DFT results

With r²SCAN, we obtain for TaMnB3 (Cmcm) a rigidity modulus of 219 GPa, an elastic modulus (E) of 515 GPa, a Poisson ratio (ν) of 0.18, a crystal density of 10 g/cc, a bulk modulus (K) of 265 GPa and a universal elastic anisotropy index of 0.07.

With r²SCAN, we obtain for HfTi2Ni3PdAs4 (Pm) a rigidity modulus of 65.2 GPa, an elastic modulus (E) of 170 GPa, a Poisson ratio (ν) of 0.31, a crystal density of 8.33 g/cc, a bulk modulus (K) of 146 GPa and a universal elastic anisotropy index of 0.13.

With r²SCAN, we obtain for Ca2CoGa2 (C2/m) a rigidity modulus of 28.8 GPa, an elastic modulus (E) of 71.3 GPa, a Poisson ratio (ν) of 0.24, a crystal density of 4.25 g/cc, a bulk modulus (K) of 42.6 GPa and a universal elastic anisotropy index of 1.0.

With r²SCAN, we obtain for NbMn6Os3 (R32) a rigidity modulus of 68 GPa and an elastic modulus (E) of 176 GPa.

Calculations on NaCo3Ge4 (R-3m) with r²SCAN yield a rigidity modulus of 38 GPa and an elastic modulus (E) of 97 GPa.

With r2SCAN+U, we obtain for CaV2O6 (C2/m) a rigidity modulus of 45 GPa and an elastic modulus (E) of 111 GPa.

Calculations on ordered Hf0.5Zr0.5Cl4 (C2) with r2SCAN+rVV10 yield a rigidity modulus of 15 GPa and an elastic modulus (E) of 37 GPa.

With r2SCAN+U, we obtain for FePO4 (Cmcm) a rigidity modulus of 72.9 GPa, an elastic modulus (E) of 180 GPa, a Poisson ratio (ν) of 0.23, a crystal density of 3.85 g/cc, a bulk modulus (K) of 104 GPa and a universal elastic anisotropy index of 0.35. When it is measured, the density is 3.86 g/cm³ (ε, orthorhombic, CrVO4 type, 298 K, average of several determinations, X-ray crystal structure) and the bulk modulus is 104 GPa (high-pressure neutron powder diffraction).

Calculations on NiCo5Se8 (F-43m) with r²SCAN yield a rigidity modulus of 43.3 GPa, an elastic modulus (E) of 112 GPa, a Poisson ratio (ν) of 0.29, a crystal density of 6.74 g/cc, a bulk modulus (K) of 90.0 GPa and a universal elastic anisotropy index of 0.06.

Calculations on Y5Pt2In4 (Pbam) with r²SCAN yield a rigidity modulus of 40.3 GPa, an elastic modulus (E) of 103 GPa, a Poisson ratio (ν) of 0.28, a crystal density of 8.00 g/cc, a bulk modulus (K) of 75.9 GPa and a universal elastic anisotropy index of 0.29.

Calculations on TiRh4Pt4 (Cm) with r²SCAN yield a rigidity modulus of 123 GPa, an elastic modulus (E) of 320 GPa, a Poisson ratio (ν) of 0.30, a crystal density of 15.8 g/cc, a bulk modulus (K) of 265 GPa and a universal elastic anisotropy index of 0.39.

Calculations on TiBe3O (P3) with r²SCAN yield a rigidity modulus of 122 GPa and an elastic modulus (E) of 285 GPa.

With r²SCAN, we obtain for Ca4Mg3Ir2 (C2/m) a rigidity modulus of 19.7 GPa, an elastic modulus (E) of 50.0 GPa, a Poisson ratio (ν) of 0.27, a crystal density of 4.34 g/cc, a bulk modulus (K) of 34.7 GPa and a universal elastic anisotropy index of 1.4.

Calculations on Ca8N4S (F-43m) with r²SCAN yield a rigidity modulus of 16.0 GPa, an elastic modulus (E) of 43.8 GPa, a Poisson ratio (ν) of 0.37, a crystal density of 2.33 g/cc, a bulk modulus (K) of 54.5 GPa and a universal elastic anisotropy index of 2.7.

With r²SCAN, we obtain for Sr2AgZn3Ge4 (P-4m2) a rigidity modulus of 33.0 GPa, an elastic modulus (E) of 84.8 GPa, a Poisson ratio (ν) of 0.28, a crystal density of 6.21 g/cc, a bulk modulus (K) of 65.0 GPa and a universal elastic anisotropy index of 0.10.

With r²SCAN, we obtain for Tb4Fe3B6 (C2/m) a rigidity modulus of 40.3 GPa, an elastic modulus (E) of 107 GPa, a Poisson ratio (ν) of 0.32, a crystal density of 7.99 g/cc, a bulk modulus (K) of 98.2 GPa and a universal elastic anisotropy index of 45.

Calculations on La2AlSi2 (P4/mbm) with r²SCAN yield a rigidity modulus of 46.8 GPa, an elastic modulus (E) of 114 GPa, a Poisson ratio (ν) of 0.22, a crystal density of 5.05 g/cc, a bulk modulus (K) of 63.1 GPa and a universal elastic anisotropy index of 1.6.

With r2SCAN+rVV10, we obtain for C6H7N3OS (P-1) a rigidity modulus of 8.8 GPa, an elastic modulus (E) of 23.0 GPa, a Poisson ratio (ν) of 0.30, a crystal density of 1.68 g/cc, a bulk modulus (K) of 13.9 GPa and a universal elastic anisotropy index of 12.

With r²SCAN, we obtain for Ca3Y2TaN6 (C2/m) a rigidity modulus of 95.4 GPa, an elastic modulus (E) of 236 GPa, a Poisson ratio (ν) of 0.24, a crystal density of 5.61 g/cc, a bulk modulus (K) of 149 GPa and a universal elastic anisotropy index of 0.06.

Calculations on TmHg3 (P63/mmc) with r²SCAN yield a rigidity modulus of 16.9 GPa, an elastic modulus (E) of 47.1 GPa, a Poisson ratio (ν) of 0.39, a crystal density of 14.1 g/cc, a bulk modulus (K) of 72.5 GPa and a universal elastic anisotropy index of 0.90.

With r²SCAN, we obtain for Sr2PtZn2 (C2/m) a rigidity modulus of 16.2 GPa, an elastic modulus (E) of 42.9 GPa, a Poisson ratio (ν) of 0.33, a crystal density of 6.44 g/cc, a bulk modulus (K) of 40.4 GPa and a universal elastic anisotropy index of 0.62.

Calculations on Hf5Si4 (P41212) with r²SCAN yield a rigidity modulus of 95 GPa and an elastic modulus (E) of 236 GPa.

With r²SCAN, we obtain for MnNi2Pt (P4/mmm) a rigidity modulus of 99.3 GPa, an elastic modulus (E) of 255 GPa, a Poisson ratio (ν) of 0.28, a crystal density of 12.2 g/cc, a bulk modulus (K) of 195 GPa and a universal elastic anisotropy index of 0.81.

Calculations on Ba2AlTaO6 (Fm-3m) with r²SCAN yield a rigidity modulus of 105 GPa, an elastic modulus (E) of 264 GPa, a Poisson ratio (ν) of 0.25, a crystal density of 7.58 g/cc, a bulk modulus (K) of 178 GPa and a universal elastic anisotropy index of 0.64.